crystal  symmetry  case  experimental value  functional  remark  result
CaAgBi  P63mc  lanthanum at the calcium position (LaCa), in the growth that favours it most  -  r²SCAN+rVV10 with HSE06 band edges  -  defect formation enthalpy with the Fermi energy at midgap 0.78 eV
PdP2  C2/c  -2.4% uniaxial strain along [001], other dimensions held  unstrained PdP2 (C2/c): band gap 0.65 eV  GW (G0W0@r²SCAN)  -  calculated band-gap energy 0.71 eV
RbBiSeS  R3m  -  -  r²SCAN+rVV10 shifted to the HSE06 gap  -  refractive index extrapolated to infinite wavelength 2.83; high-frequency relative permittivity 8.00; real part of the complex refractive index at 589 nm 3.24; birefringence in the long-wavelength limit 0.240; birefringence value (Δn) at λ = 589 nm 0.409; lowest photon energy with direct absorption coefficient α_dir ≥ 1 μm⁻¹ 2.48 eV
Cu2AuAl  I4/mmm  -  -  r2SCAN meta-GGA  -  colour parameter L* 82; CIE 1976 a* coordinate 6; colour coordinate b* 4; C* (CIELAB color) 7
CsClF  I4/mmm  -  -  PBEsol+D3  -  C33 56.71 GPa; C44 4.59 GPa; Poisson's ratio (Voigt–Reuss–Hill average) 0.331; longitudinal wave velocity of the polycrystalline aggregate 2.913 km/s; speed of sound (shear waves, polycrystal) 1.464 km/s; θD from elastic constants 161.8 K
LiAg3TiSe3S  R3m  -  -  PBEsol+U  -  mean electronic dielectric constant ε∞ 6.738; mean long-wavelength refractive index 2.596
Fe2InSnO6  P1  -  -  r²SCAN+U  -  C44 59.3 GPa; C55 70.5 GPa; C66 75.2 GPa; C14 -8.2 GPa; C15 2.2 GPa; C16 1.7 GPa
CoGaCr2O6  R3  -  -  r²SCAN+U  -  bulk/shear modulus ratio 1.93; longitudinal wave velocity 8.15 km/s; transverse elastic wave velocity vt 4.51 km/s; average acoustic velocity 5.03 km/s; Debye temperature 708 K; κL,min 2.1 W/(m K)
Zr6IrBi2  P-62m  -  -  r2SCAN meta-GGA  -  spectral reflectance R(λ) at 450 nm 46 %; spectral reflectance R(λ) at 550 nm 53 %; spectral reflectance R(λ) at 633 nm 54 %; spectral reflectance R(λ) at 650 nm 55 %
PaCoP  P-3m1  -  -  r2SCAN meta-GGA  -  spectral reflectance R(λ) at 450 nm 50 %; spectral reflectance R(λ) at 550 nm 52 %; spectral reflectance R(λ) at 633 nm 53 %; spectral reflectance R(λ) at 650 nm 54 %
C7H3KN2O6  C2/c  -  -  r²SCAN+rVV10 shifted to the HSE06 gap  -  lowest photon energy with direct absorption coefficient α_dir ≥ 1 μm⁻¹ 3.68 eV; calculated absorption threshold measured from the band-gap energy 0.37 eV; lowest photon energy with direct absorption coefficient α_dir ≥ 10 μm⁻¹ 4.63 eV; direct optical absorption coefficient α at λ = 589 nm 0.00 per μm; theoretical maximum power conversion efficiency of a 0.5 μm thick solar cell from direct absorption 0.8 %
CaV2O6  C2/m  silicon at the vanadium position (Si_V)  -  r²SCAN with HSE06 band edges  further charges may be stable  zero-phonon line for electron capture in charge state 0 2.32 eV; lattice reorganization energy λ (e⁻ capture, initial q = 0) 1.12 eV; mean phonon energy ħω for electron capture at q = 0 65 meV; lower bound to the Huang-Rhys S factor for electron capture at a centre in charge state 0 17.2; classical energy barrier to non-radiative electron capture by the defect in charge state 0 0.32 eV; luminescence band maximum for radiative capture of an electron by the defect with charge 0 1.20 eV
SrZrO3  P4/mbm  -  -  HSE06 hybrid DFT  -  high-frequency relative permittivity 4.02; optical refractive index 2.00; linear birefringence 0.015; electronic zero-frequency reflectivity R(0) 0.112; electronic polarizability volume 8.36 Å³ per formula unit
zinc-blende ZnSe  F-43m  molybdenum at the zinc position (MoZn)  -  DD-RSH-CAM  -  full width at half maximum of the emission band at 300 K for electron capture at charge +2 0.37 eV
Ba4In6O13  Iba2  -  -  r2SCAN meta-GGA  signs depend on the cell's orientation  r23^el 0.40 pm/V; r42^el 0.42 pm/V; r33^el 0.69 pm/V; r51^el 0.06 pm/V; r13^el 0.06 pm/V
MgZn3Se4  Cm  Cm order with 42% unlike pairs  -  DFT (PBEsol)  -  volume per atom 23.3 Å³/atom
Sr3Ag2Sn3  Cmcm  -  -  r2SCAN meta-GGA  -  unscreened Drude plasma energy 2.81 eV; smallest principal Drude plasma energy ħω_p 2.16 eV; lowest volume plasmon energy Ep 11.64 eV; solar absorptance at zero transmittance 52 %; fraction of daylight transmitted by a 10-nm-thick film 26 %; spectral extent of optical hyperbolicity 0.00 eV
rock-salt LuS  Fm-3m  -  formation enthalpy -416.6 kJ/mol (powder, 298 K, Knudsen effusion mass spectrometry with Gibbs-Duhem integration)  r²SCAN+rVV10  -  formation energy per atom -2.12 eV per atom
Pt2PdSn  I-4m2  -  -  r2SCAN meta-GGA  -  calculated band-gap energy 0.00 eV
HfTa2Ru  Immm  -  -  r2SCAN meta-GGA  -  calculated band-gap energy (incl. SOC) 0.00 eV
TiV2NiSi2  R-3m  -4.5% biaxial strain in the (0001) plane  -  PET-OMat-S (machine-learned potential)  -  volume per atom 14.9 Å³/atom
CoIrPd  Pmmn  -  -  r2SCAN meta-GGA  -  minimum cobalt–iridium bond distance d_min 2.61 Å; minimum cobalt–palladium bond distance d_min 2.66 Å
SrZnO2  R-3m  -  -  PET-OMat-S (machine-learned potential)  -  lowest zone-center optical phonon frequency (negative if imaginary) 46.62 cm⁻¹
Sc3IrGa3Sn2  P-62m  -  -  r2SCAN meta-GGA  -  3d-projected local density of states at the Fermi level per eV per scandium atom 0.52; 5d-projected local density of states at the Fermi level per eV per iridium atom 0.13; 4s-projected local density of states at the Fermi level per eV per gallium atom 0.017; 4p-projected local density of states at the Fermi level per eV per gallium atom 0.099; 5s-projected local density of states at the Fermi level per eV per tin atom 0.007; 5p-projected local density of states at the Fermi level per eV per tin atom 0.078